DFT results

ZnOsTc2 [Fm-3m, no. 225] was studied in DFT-r2SCAN (remark: the magnetic order is undecided), where its magnetic moment equals 0.0 μ_B/atom.
CuZn3 [Pnma] was studied in DFT-r2SCAN, where its magnetic moment equals 0.0 μ_B/atom.
Within r2SCAN+rVV10, Na3LuCl6 [P21/c] is found to have a magnetic moment of 0.0 μ_B/atom.
Within r2SCAN+rVV10, Rb3AsSe4 [Pnma, no. 62] is found to have a magnetic moment of 0.0 μ_B/atom.
Within DFT-PBE, cubic Laves phase Ru2Pu is found to have a magnetic moment of 1.3 μ_B/atom.
Within DFT-r2SCAN, NbLiTe2 [P63/mmc, no. 194] is found to have a magnetic moment of 0.0 μ_B/atom.
Within DFT-r2SCAN, CuPt2B [Cmcm, no. 63] is found to have a magnetic moment of 0.0 μ_B/atom.
PtZrSr [F-43m, no. 216] was studied in DFT-r2SCAN (remark: the magnetic order is undecided), where its magnetic moment equals 0.0 μ_B/atom.
Li2GeF6 [Fm-3m, no. 225] was studied in DFT-HSE06, where its magnetic moment equals 0.0 μ_B/atom.
Within DFT-HSE06, Sn2BrF3 [P-3m1, no. 164] is found to have a magnetic moment of 0.0 μ_B/atom.
Au2KAs4 [I4/mmm, no. 139] was studied in DFT-r2SCAN, where its magnetic moment equals 0.0 μ_B/atom.
Be2La2O5 [C2/c, no. 15] was studied in DFT-PBE, where its magnetic moment equals 0.0 μ_B/atom.
CoCr5B4 [P4/m, no. 83] was studied in DFT-PBE, where its magnetic moment equals 0.1 μ_B/atom.
Within r2SCAN+D4, PaXeF9 [P-1] is found to have a magnetic moment of 0.0 μ_B/atom.
Within DFT-PBEsol, CaSbTe2 [P4/mmm, no. 123] is found to have a magnetic moment of 0.0 μ_B/atom.
As measured, UAsS (P4/nmm) has a saturation moment per atom of 0.39 μB (4.2 K, spontaneous moment from easy-axis magnetisation). Within DFT-r2SCAN, UAsS [P4/nmm, no. 129] (remark: the magnetic order is undecided) is found to have a magnetic moment of 0.9 μ_B/atom.
Within r2SCAN+rVV10, CsZrIBr6 [P-1] is found to have a magnetic moment of 0.0 μ_B/atom.
Within DFT-PBEsol, BaCo2Si2 [I4/mmm] is found to have a magnetic moment of 0.0 μ_B/atom.
MnNbO4 [I-4m2] was studied in DFT-r2SCAN (remark: the magnetic order is undecided), where its magnetic moment equals 0.7 μ_B/atom.
Zr3Hf2Sb4 [P63/mcm, no. 193] was studied in DFT-r2SCAN, where its magnetic moment equals 0.0 μ_B/atom.
CdNaSb [Pnma, no. 62] was studied in r2SCAN+rVV10, where its magnetic moment equals 0.0 μ_B/atom.
When Fe2MgO4 (spinel, Fd-3m) is measured, the saturation moment per atom is 0.157 μB. Within r2SCAN+U, inverse spinel Fe2MgO4 [Imma, no. 74] is found to have a magnetic moment of 0.0 μ_B/atom.
Al3Li4H13 [P-43m, no. 215] was studied in DFT-r2SCAN, where its magnetic moment equals 0.0 μ_B/atom.
Within DFT-PBE, SrNb2CN2 [P-3m1] is found to have a magnetic moment of 0.0 μ_B/atom.
Within DFT-r2SCAN, RuB [I41md, no. 109] is found to have a magnetic moment of 0.0 μ_B/atom.
Within r2SCAN+rVV10, NiTiNbSe6 [P3m1] (remark: the magnetic order is undecided) is found to have a magnetic moment of 0.0 μ_B/atom.
Pt2MgLi3Ge2 [P-4m2, no. 115] was studied in DFT-r2SCAN, where its magnetic moment equals 0.0 μ_B/atom.
RuCsF3 [Pm-3m, no. 221] was studied in DFT-r2SCAN, where its magnetic moment equals 0.0 μ_B/atom.
Within DFT-PBE, Ir2Rh [I4/mmm, no. 139] is found to have a magnetic moment of 0.0 μ_B/atom.
Hg4NaF5 [I4/mmm, no. 139] was studied in DFT-r2SCAN, where its magnetic moment equals 0.0 μ_B/atom.
SrAg2Sn2 [I4/mmm] was studied in DFT-r2SCAN, where its magnetic moment equals 0.0 μ_B/atom.
Within DFT-r2SCAN, Tl2La [Cmmm, no. 65] is found to have a magnetic moment of 0.0 μ_B/atom.